First-principles data

r2SCAN+rVV10 predicts that the (0001) surface of Y2C electride [R-3m] (ending in Y over C) has a WF of 4.00 eV. In experiments on Y2C (R-3m), the work function is 2.9 eV (polycrystal, photoelectron spectroscopy).
r²SCAN predicts that the (011̄8) face of Ti₄C₃O [R3̄m] has a WF of 3.43 eV.
r²SCAN predicts that the (100) face of RuSi₂ [C2/m] has a WF of 4.64 eV.
r²SCAN predicts that the (0001) surface of Mg4Pd3Au [R-3m] (ending in Au over Mg) has a WF of 4.45 eV.
r²SCAN gives the (011̄2) face of karelianite (V₂O₃) a WF of 3.88 eV. When V2O3 (R-3c) is measured, the work function is 4.9 eV (average for clean surface).
r2SCAN+SOC predicts that the (0001) face of Ru [R3̄m] (17.1 Å slab) has a WF of 5.00 eV. Measurements on Ru (P63/mmc) find a work function of 5.4 eV ((0001) face).
r²SCAN gives the (101̄0) face of BaPdIn [P6̄2m] (13.4 Å slab) a WF of 1.97 eV.
r²SCAN gives the (0001) surface of LaY2Cu2Al7 [R-3m] (ending in 3 Al over Y) a WF of 4.43 eV.
rev-vdW-DF2 gives the (100) face of IrRh₂Zn [I4̄m2] (3.8 Å slab) a WF of 5.12 eV.
GGA-PBEsol predicts that the (310) surface of beta-Ti3Au [Pm-3n] has a WF of 3.91 eV.
r²SCAN predicts that the (001) surface of Hf5B6 [Cmmm] (ending in Hf3B2 over Hf2B4) has a WF of 3.98 eV.
r²SCAN gives the (101̄1) face of Ca₃ScAl₈ [R3m] (terminated by a half layer of Al over Ca, 3 Al and Sc) a WF of 3.46 eV.